{"formula": "RbAgCdTe₂", "sg": "I4̄m2, #119", "xc": "r²SCAN+rVV10", "mean Bader basin volume (Rb) [Å³]": 29.5, "mean Bader basin volume (Ag) [Å³]": 22.7, "mean Bader basin volume (Cd) [Å³]": 21.1, "mean Bader basin volume (Te) [Å³]": 42.3}
{"formula": "C₂₀H₈N₂S₄", "sg": "P2₁, #4", "case": "at 4.5 GPa", "experiment": "C20H8N2S4 (P21) at ambient pressure: volume = 12.16 Å³/atom (298 K, diffraction)", "xc": "optPBE-vdW", "volume [Å³/atom]": 10}
{"formula": "TlCm₃O₆", "sg": "Cmc2₁, #36", "xc": "HSE06", "calculated least direct gap [eV]": 1.96}
{"formula": "LaFeNi2", "sg": "P63/mmc", "xc": "r2SCAN", "unscreened plasma energy of free electrons [eV]": 2.49, "least unscreened plasma energy over polarisations [eV]": 1.37, "lowest plasmon [eV]": 8.77, "sunlight absorbed by an opaque piece [%]": 42, "daylight through a 10 nm film [%]": 20, "width of hyperbolic range [eV]": 0.00}
{"formula": "FeSn₃", "sg": "Cmce, #64", "xc": "r2SCAN", "mean Bader basin volume (Fe) [Å³]": 14.1, "mean Bader basin volume (Sn) [Å³]": 25.7}
{"formula": "HfTa₂Mo", "sg": "P4/mmm, #123", "xc": "r2SCAN", "colour CIELAB (L*)": 79, "colour CIELAB (a*)": 1, "colour CIELAB (b*)": 2, "colour CIELAB (C*)": 2}
{"formula": "BaSr₄Au₂O₈", "sg": "I4/mmm, #139", "case": "La replacing Ba", "xc": "r²SCAN with HSE06 band edges", "remark": "further charges may be stable", "unpaired electrons (charge +1)": 0.00, "unpaired electrons (charge 0)": 1}
{"formula": "Ta₃WTe₂S₆", "sg": "Imm2, #44", "xc": "r²SCAN+rVV10", "plasma frequency [eV]": 2.18, "rms Fermi velocity [×10⁵ m/s]": 2.69, "resistivity times mean free path [×10⁻¹⁶ Ω m²]": 29.7, "lowest plasma frequency [eV]": 0.41, "highest plasma frequency [eV]": 2.80, "resistivity times mean free path along best axis [×10⁻¹⁶ Ω m²]": 17.5}